Compound, Space group, Case, Theory, Remark, Result, experiment
K2NiVS4, Fddd, temperature: 300 K, r²SCAN+rVV10, -, lattice thermal conductivity κL 0.99 W m⁻¹ K⁻¹; phonon thermal conductivity of the isotopically pure crystal 1.0 W m⁻¹ K⁻¹; lattice thermal conductivity at a grain size of 100 nm 0.89 W m⁻¹ K⁻¹; lattice contribution to the thermal diffusivity 0.63 mm²/s; isochoric volumetric heat capacity 1.58 MJ/(m³ K); heat-capacity-weighted relative anharmonic linewidth (% of phonon frequency) 4.5, -
Nb2Ir2InSb, I-42d, -, r2SCAN meta-GGA, -, G 74.6 GPa; Young's modulus (Y) 197 GPa; transverse contraction ratio 0.32; mass density 11.2 g/cm³; incompressibility K 184 GPa; universal anisotropic index 0.02, -
Pd3Ni2, C2/c, -, r2SCAN meta-GGA, -, smallest interatomic separation 2.575 Å, -
CaNiIn2, Cmcm, -, PBEsol+DMFT, -, calculated band gap 0.00 eV, -
KZn2(BO3)Br2, R32, -, evGW0 from r²SCAN, -, minimum direct band gap (evGW0) 7.50 eV, optical gap 5.93 eV (UV absorption)
phenanthrene (C14H10), -, -, HSE06 hybrid DFT, -, calculated direct gap Eg^dir 3.57 eV; calculated Eg (with SOC) 3.57 eV, -
M'-type GdTaO4 (001)/rhombohedral CaCN2 (01-12) interface, -, -, r²SCAN+rVV10 with HSE06 band edges, 4f levels left out, barrier height for holes going from GdTaO4 to CaCN2 -2.34 eV; barrier height for electrons going from CaCN2 to GdTaO4 -1.59 eV, -
Na2PuO3, C2/c, -, r2SCAN meta-GGA, -, cell volume per atom 14.0 Å3/atom, -